Computed values

AsSeS [I2₁2₁2₁] | r²SCAN | formation enthalpy: -0.07 eV/atom
TlCuS [P213] | r2SCAN+rVV10 | rigidity modulus: 11 GPa | Young's modulus E: 30 GPa
cubic dimagnesium germanide | PET-OMAD-S (machine-learned potential) | volume per atom: 21.4 Å3/atom
Cs₂(HF₂)I [P4/mbm] | r2SCAN+rVV10 | self-trapped hole (STH) binding energy: 0.70 eV | ε_STH − ε_VBM: 2.17 eV | activation energy for hole hopping: 0.23 eV
Ni(CN)Cl [Immm] | r²SCAN | mass per unit volume: 2.83 g/cm^3 | energy above the lowest-energy combination of other phases: 300 meV per atom | cohesive energy: 4.70 eV/atom
ε-dititanium nitride, (100)-oriented surface, 12.4 Å film | PBE | density of states within about 0.2 eV of the Fermi energy: 0.899 states/eV per atom
KLiMnO₃ [C2/m] | r2SCAN+U | net magnetic moment μ: 0.00 Bohr magnetons per atom
ThSiS [I4/mmm] | r2SCAN, from the optical spectrum | plasma frequency of the conduction electrons: 3.34 eV
ReO3-type aluminium trifluoride | HSE06 | calculated minimum direct band gap: 10.95 eV; vs expt.: AlF3 (R-3c): band gap = 11.0 eV (approximate value)
KB2H7 [C2] | PBE | calculated minimum direct band gap: 5.90 eV
TaCoGe [F4̄3m] | r²SCAN | calculated band gap: 1.39 eV
HfWC [P3m1] | r²SCAN | frequency of the lowest Γ-point optical mode (negative values denote imaginary frequencies): 116.9 cm-1
hexagonal close-packed yttrium | PBE | second-order elastic constant C33: 80.14 GPa | second-order elastic constant C44: 24.62 GPa | Poisson's ratio (Voigt–Reuss–Hill average): 0.245 | longitudinal wave velocity of the polycrystalline aggregate: 4.126 km/s | shear sound speed (polycrystalline): 2.397 km/s | Debye temperature from elastic constants: 246.7 K; vs expt.: C33 = 76.9 GPa (hcp, single crystal, 300 K), C44 = 24.3 GPa (single crystal), Poisson's ratio = 0.24 (polycrystal, 298 K), longitudinal speed of sound = 4280 m/s (α), transverse speed of sound = 2.52 km/s, Debye temperature = 248 K (calorimetric, limit T to 0 K)
TlLaHf2S6 [Pmc21] | r²SCAN | calculated minimum direct band gap: 1.43 eV
TiSBr [Pmmn] | r2SCAN+rVV10 | mass per unit volume: 4.11 g/cm^3 | electronic DOS g(EF): 0.38 per eV per atom
BeMnF4 [Cmcm] | r2SCAN+U | max. atomic moment: 4.21 μ_B | magnetisation μ0M: 0.00 T | magnetic energy difference ΔE = E_other − EFM (lowest-energy other order): -1 meV per magnetic atom
In₂ZrBr₃Cl₃ [P1] | r2SCAN+rVV10 | formation enthalpy: -1.47 eV/atom
ordered W₀.₅Mo₀.₅N [P6̄m2] | PBEsol | resistivity–mean free path product in the basal plane: 5.964 10⁻¹⁶ Ω m² | ρλ along the c-axis: 4.698 10⁻¹⁶ Ω m²
M'-LuTaO4 [P2/c] | PBEsol | net magnetic moment μ: 0.00 Bohr magnetons per atom
scandium orthoaluminate perovskite, compare: mixture | PBEsol | V_PBEsol: 9.25 Å3/atom | formation energy calculated with the PBEsol functional: -3.359 eV/atom; vs expt.: volume = 9.30 Å³/atom (283 K, diffraction)
ordered Sr₀.₂₅Ca₀.₇₅Bi [Pm3̄m] | r²SCAN | optical transmission window width above the lowest-energy plasmon: 0.00 eV | bandwidth of hyperbolic dispersion: 0.00 eV | chroma: 45 | L*: 60 | color coordinate a*: 41 | b* (yellowness/blueness): 19
cubic BaCl2 [Fm-3m] | PBE | volume per atom: 33.7 Å3/atom; vs expt.: volume = 32.95 Å³/atom (diffraction)
Na₃VTe₄ [I4̄3m] | r2SCAN+rVV10 | volume per atom: 30.1 Å3/atom
KTiTe [P4/nmm] | r2SCAN+rVV10 | volume per atom: 33.9 Å3/atom
Li₂BeCl₄ [I4̄] | r2SCANh | net magnetic moment μ: 0.00 Bohr magnetons per atom
Ag₃In [Pmm2] | r²SCAN | calculated band gap: 0.00 eV
Pa3Co3Sb4 [I-43d] | r2SCAN+rVV10 | calculated band gap: 0.63 eV
B1 magnesium monosulfide | LDA | εs: 14.3; vs expt.: static permittivity = 11 (rock salt)
caesium magnesium bromide [P6₃/mmc] | SevenNet-0 (machine-learned potential) | volume per atom: 34.5 Å3/atom
LiSrN [P42/mmc] | derived from the RPA on formation and cohesion (on PBEsol's orbitals) | RPA-calculated energy of formation per atom of nitrogen: -1.69 eV
hafnium(IV) selenite [C2/m] | r2SCAN+rVV10 | formation enthalpy: -1.82 eV/atom
rhombohedral barium metatitanate, +1% biaxial strain in the (0001) plane | PBE | calculated band gap: 2.42 eV; vs expt.: BaTiO3 (P4mm): band gap = 3.3 eV (n-type)